Simulation summary

| Compound | Symmetry | System | Method | Result | measured |
|---|---|---|---|---|---|
| SrAu2GeSe2S2 | C2 | - | r2SCAN and r2SCAN+rVV10 | highest polar longitudinal frequency 376 cm-1 | - |
| monoclinic C₆H₈O₂ | C2/c | pressurized to 8 GPa | PET-OMat-S+D3(BJ) (machine-learned potential) | volume 6.7 Å³ per atom | C6H8O2 (C2/c) at ambient pressure: volume = 9.31 Å³/atom (150 K, diffraction) |
| Sc3Co8Ge | R3m | - | DFT-r2SCAN | volume 13.4 Å³ per atom | - |
| tetragonal Pd₂Au₂Zn | I4/mmm | - | PET-OMat-S (machine-learned potential) | lowest optical phonon at the zone centre (negative if imaginary) 66.63 cm⁻¹ | - |
| B1 AlN | - | N vacancy (V_N) | r2SCAN with HSE06 band edges | emission width at 300 K (electron capture at charge +2) 0.69 eV | - |
| tetragonal BaAg₂Ta₂O₇ | I4/mmm | - | r2SCAN shifted to the HSE06 gap | refractive index at long wavelengths 2.16; electronic permittivity 4.67; refractive index at 589 nm 2.24; birefringence at long wavelengths 0.080; birefringence at 589 nm 0.107; Abbe number 18 | - |
| tetragonal MgRh₂In | P4/mmm | neutral antisite In on the Mg sublattice (In_Mg), 32-site supercell, all Δμ = 0 relative to the elemental phases | DFT-r2SCAN | formation energy -0.06 eV | - |
| tetragonal Ba₂ThS₆ | P4₂/nmc | - | r2SCAN+rVV10 | bulk modulus 52 GPa | - |